{"formula": "grumiplucite (Bi2HgS4)", "xc": "HSE06 + spin-orbit coupling", "undoped conductivity over relaxation time (900 K) [×10¹⁸ per Ω m s]": 0.0012}
{"formula": "FeCo2PtN", "sg": "P4/mmm, tetragonal", "case": "+2% biaxial strain in the (001) plane, other dimensions held", "xc": "PBEsol", "mean distance to the nearest neighbour [Å]": 2.065, "shortest distance from Fe to its first shell of neighbours [Å]": 1.910, "longest distance from Fe to its first shell of neighbours [Å]": 1.910}
{"formula": "Mg17Al11Ge", "sg": "Cm", "xc": "r²SCAN", "elastic constant (C44) [GPa]": 36.0, "elastic constant (C55) [GPa]": 21.6, "elastic constant (C66) [GPa]": 22.2, "elastic constant (C15) [GPa]": -0.6, "elastic constant (C25) [GPa]": -0.3, "elastic constant (C35) [GPa]": -0.1}
{"formula": "HP2-SiS2", "case": "V_Si, site 4e at 0.06 0.14 0.34", "xc": "r2SCAN with HSE06 band edges", "zero phonon line (hole capture at charge -2) [eV]": 2.63, "relaxation energy (hole capture at charge -2) [eV]": 0.46, "mean phonon energy (hole capture at charge -2) [meV]": 41, "classical barrier to nonradiative capture (hole capture at charge -2) [eV]": 2.60, "emission peak if radiative (hole capture at charge -2) [eV]": 2.18, "emission width at 300 K (hole capture at charge -2) [eV]": 0.40}
{"formula": "Y6CrGe2S14", "sg": "P1", "xc": "r²SCAN", "energy above hull [meV/atom]": 16, "cohesive energy [eV/atom]": 5.12, "density [g/cm³]": 4.03}
{"formula": "Na4Ge2Se5", "sg": "P-1", "xc": "r2SCAN+rVV10", "mean Bader basin volume (Na) [Å³]": 9.8, "mean Bader basin volume (Ge) [Å³]": 16.8, "mean Bader basin volume (Se) [Å³]": 39.5}
{"formula": "LaYS3", "sg": "Pnma, orthorhombic", "xc": "r²SCAN", "mean electron mass [electron masses]": 0.48}
{"formula": "ScPtSn", "sg": "P-62c", "case": "(0001) surface, ending in half a plane of Pt over 3 Sn", "xc": "r²SCAN", "work function [eV]": 4.60}
{"formula": "CrB-type VB", "xc": "vdW-DF3-opt2", "volume [Å³ per atom]": 9.0, "experiment": "volume 9.43 Å³/atom (diffraction)"}
{"formula": "Rh2AgZn3", "sg": "P4/mmm, tetragonal", "xc": "r²SCAN", "volume [Å³ per atom]": 14.0}
{"formula": "NaO3", "sg": "P2_1, monoclinic", "xc": "HSE06", "remark": "doubtful: it relaxed to a cell whose proportions differ from the given one's by over 8%", "theoretical band gap [eV]": 0.00}
{"formula": "SrPdCuAs2", "sg": "P4/nmm, tetragonal", "xc": "r²SCAN", "mean Bader charge (Sr) [e]": 1.42, "mean Bader charge (Pd) [e]": -0.31, "mean Bader charge (Cu) [e]": 0.03, "mean Bader charge (As) [e]": -0.57}